Pt2Mo-type MoNi2 [Immm] | r2SCAN | E_hull: 6 meV per atom | E_coh per atom: 5.02 eV/atom | N(EF): 0.69 per eV per atom | Sommerfeld constant without mass enhancement: 4.86 mJ/(mol K²) | density ρ: 9.83 g/cm^3
orthorhombic HfNiGa4 [Cmcm, No. 63] | r2SCAN | E_hull: 103 meV per atom | E_coh per atom: 4.07 eV/atom | N(EF): 0.32 per eV per atom | Sommerfeld constant without mass enhancement: 4.50 mJ/(mol K²) | density ρ: 9.20 g/cm^3 | heat of formation with spin-orbit effects included: -0.336 eV/atom
amorphous Ge14Te36S25Se25 | r2SCAN+rVV10 (remark: a learned potential made the glass) | lattice vibrational entropy at 300 K: 5.03 k_B per atom | zero-point energy (ZPE): 28.0 meV per atom
VCrB4 [Pmma], on the lattice of VWB4 | PBEsol+DMFT | Sommerfeld coefficient γ: 33.810 mJ/(mol K²)
HgMnSe2 [R-3m] | r2SCAN+rVV10 | E_hull: 98 meV per atom | E_coh per atom: 2.90 eV/atom | N(EF): 0.16 per eV per atom | Sommerfeld constant without mass enhancement: 1.52 mJ/(mol K²) | density ρ: 7.45 g/cm^3 | heat of formation with spin-orbit effects included: -0.477 eV/atom
FeSn with Au on 6 of 12 Fe sites and Al on 5 of 12 Sn sites | r2SCAN (remark: it fails the test of stability) | volume change on formation from the elements: 2.56 % | ΔHf: -0.0541 eV/atom | ΔE vs. competing phases: 0.1719 eV/atom
HfZrCO [P4/mmm] | PBEsol | lowest ω_opt(Γ) (< 0 if imaginary): 162.5 cm-1 | αV/3 (300 K): 7.733 10⁻⁶/K | basal-plane linear expansion coefficient α⊥ at 300 K: 8.724 10⁻⁶/K | linear thermal expansion coefficient parallel to the c axis at 300 K: 5.751 10⁻⁶/K | Grüneisen parameter at 300 K: 2.012 | heat capacity at constant pressure (300 K): 82.52 J/(mol K)
cubic AgAuBi [F-43m, No. 216] | r2SCAN | E_hull: 71 meV per atom | E_coh per atom: 2.84 eV/atom | N(EF): 0.32 per eV per atom | Sommerfeld constant without mass enhancement: 2.28 mJ/(mol K²) | density ρ: 11.75 g/cm^3 | heat of formation with spin-orbit effects included: 0.055 eV/atom
orthorhombic Sc2SiSb [Cmcm, No. 63] | r2SCAN | E_hull: 96 meV per atom | E_coh per atom: 4.72 eV/atom | N(EF): 0.30 per eV per atom | Sommerfeld constant without mass enhancement: 2.88 mJ/(mol K²) | density ρ: 4.59 g/cm^3 | heat of formation with spin-orbit effects included: -0.900 eV/atom
Sr2NF [R-3m] | r2SCAN | vib. entropy (50 K): 10.4 J/(mol K) | vib. entropy (100 K): 39.2 J/(mol K) | vib. entropy (200 K): 88.8 J/(mol K) | vib. entropy (298 K): 123.6 J/(mol K) | vib. entropy (600 K): 190.0 J/(mol K) | vib. entropy (1000 K): 240.4 J/(mol K)
RbUZrTe5 [Pmma] | r2SCAN+rVV10 | E_hull: 14 meV per atom | E_coh per atom: 4.22 eV/atom | N(EF): 0.33 per eV per atom | Sommerfeld constant without mass enhancement: 6.32 mJ/(mol K²) | density ρ: 6.40 g/cm^3 | heat of formation with spin-orbit effects included: -1.050 eV/atom
Ir3ZnB2 [Pmma] | r2SCAN | E_hull: 17 meV per atom | E_coh per atom: 6.16 eV/atom | N(EF): 0.29 per eV per atom | Sommerfeld constant without mass enhancement: 4.02 mJ/(mol K²) | density ρ: 15.55 g/cm^3 | heat of formation with spin-orbit effects included: -0.269 eV/atom
tetragonal Y3Ru2Ir [P4/mmm, No. 123] | r2SCAN | E_hull: 52 meV per atom | E_coh per atom: 5.84 eV/atom | N(EF): 0.50 per eV per atom | Sommerfeld constant without mass enhancement: 7.08 mJ/(mol K²) | density ρ: 9.33 g/cm^3 | heat of formation with spin-orbit effects included: -0.485 eV/atom
PuZrH4 [P4/mmm] | r2SCAN | E_hull: 39 meV per atom | E_coh per atom: 3.64 eV/atom | N(EF): 0.26 per eV per atom | Sommerfeld constant without mass enhancement: 3.66 mJ/(mol K²) | density ρ: 8.77 g/cm^3 | heat of formation with spin-orbit effects included: -0.591 eV/atom
rhombohedral Ba3Pt8Cu [R3m, No. 160] | r2SCAN | E_hull: 105 meV per atom | E_coh per atom: 5.23 eV/atom | N(EF): 0.63 per eV per atom | Sommerfeld constant without mass enhancement: 17.8 mJ/(mol K²) | density ρ: 13.91 g/cm^3 | heat of formation with spin-orbit effects included: -0.568 eV/atom
rhombohedral Mg4SnSi [R-3m, No. 166] | r2SCAN | CV,m at 50 K: 29.4 J/(mol K) | CV,m at 100 K: 81.6 J/(mol K) | CV,m at 200 K: 125.4 J/(mol K) | CV,m at 298 K: 138.0 J/(mol K) | CV,m at 600 K: 146.4 J/(mol K) | CV,m at 1000 K: 148.8 J/(mol K)
CsCl-type YIn | a learned potential, harmonic, at constant volume, without any electrons' part, on a structure that the potential relaxed and DFT didn't | harmonic vibrational heat capacity at T = 298 K using a machine-learning force field (MLFF): 48.6 J/(mol K)
tetragonal MgRh4CoGa2 [P4/mmm, No. 123], [001], [110] shear strain component = +3.6% | PBEsol+DMFT | Sommerfeld coefficient γ: 3.880 mJ/(mol K²)
YSi2NbO8 [I-4m2] | r2SCAN | lowest ω_opt(Γ) (< 0 if imaginary): 118.8 cm-1 | αV/3 (300 K): 2.972 10⁻⁶/K | Grüneisen parameter at 300 K: 0.749 | heat capacity at constant pressure (300 K): 200.3 J/(mol K) | absolute entropy at 298.15 K: 170.6 J/(mol K)
thortveitite-type scandium disilicate (Sc2Si2O7) | PBEsol | αV/3 (300 K): 1.989 10⁻⁶/K | Grüneisen parameter at 300 K: 0.405 | heat capacity at constant pressure (300 K): 185.0 J/(mol K) | absolute entropy at 298.15 K: 165.0 J/(mol K); vs experimental value: linear thermal expansion coefficient 5.4 10⁻⁶/K (polycrystal, 295 to 1523 K, dilatometry up to 1250 °C)
TiCo2Ge [I4/mmm] | PBEsol+DMFT | Sommerfeld coefficient γ: 24.696 mJ/(mol K²)
orthorhombic BeAl2O4 (beryllium aluminate) [Pnma, No. 62] | harmonic phonons in HSE06 (as a correction to r2SCAN's) | vibrational entropy at 298 K (HSE06): 65.1 J/(mol K) | CV (298 K, harmonic, HSE06): 103.6 J/(mol K) | ω_upper/ω_lower of the lowest phonon gap (HSE06, 1 if none): 1 | highest Γ-point phonon frequency without LO-TO splitting (HSE06): 975 cm-1 | frequency of the most unstable phonon mode in HSE06 (negative, or 0 if all modes are stable): 0 cm-1 | minimum Γ-point optical mode frequency with the HSE06 hybrid functional (imaginary modes negative): 161 cm-1; vs experimental value: standard entropy 66.26 J/(mol K) (298.15 K, evaluated compilation), heat capacity 106 J/(mol K) (chrysoberyl, 323 K)
orthorhombic YMnCo [Imma, No. 74] | r2SCAN | E_hull: 76 meV per atom | E_coh per atom: 4.10 eV/atom | N(EF): 0.65 per eV per atom | Sommerfeld constant without mass enhancement: 4.62 mJ/(mol K²) | density ρ: 6.58 g/cm^3
tetragonal Mo2Fe [I4/mcm, No. 140] | r2SCAN | E_hull: 265 meV per atom | E_coh per atom: 5.04 eV/atom | N(EF): 1.08 per eV per atom | Sommerfeld constant without mass enhancement: 7.65 mJ/(mol K²) | density ρ: 9.72 g/cm^3